First-principles data

LaCuRhGe2 [No. 119] by r2SCAN → volume 18.5 A^3/atom
Hg0.364Mg0.636S [No. 216], chemically disordered alloy by r2SCAN+rVV10 → volume 23.5 A^3/atom
Bi2Ti4O11 [No. 12] by HSE06 → volume 12.1 A^3/atom; vs lab value: volume 12.24 Å³/atom (diffraction)
Pt2TiAl [No. 139] by r2SCAN → volume 15.1 A^3/atom
B2Al2NP3 [No. 156] by LAK → volume 13.7 A^3/atom
La3BiO6 [No. 206] by r2SCAN → volume 18.1 A^3/atom
La2Ru2Zn [No. 71] by PET-OMat-S (machine-learned potential) → volume 21.7 A^3/atom
W5Ag [No. 65] by r2SCAN → volume 16.2 A^3/atom
ilmenite-type MgGeO3 [No. 148] by r2SCAN → volume 9.7 A^3/atom; vs lab value: volume 9.67 Å³/atom (diffraction)
Zn3Ga3Sn [No. 194] by r2SCAN → volume 18.4 A^3/atom
Rb2LiInF6 [No. 225] by PET-OMat-S (machine-learned potential) → volume 15.7 A^3/atom
La6YSe8 [Fm-3m] by LDA → volume 28.2 A^3/atom
Sn3HfSSe7 [No. 8] by r2SCAN+rVV10 → volume 25.9 A^3/atom
CsPbCuF6 [Imma] by r2SCAN → volume 17.6 A^3/atom
BaTiBi2 [No. 63] by r2SCAN → volume 33.9 A^3/atom
Ra2CdAs2 [No. 36] by r2SCAN+rVV10 → volume 34.6 A^3/atom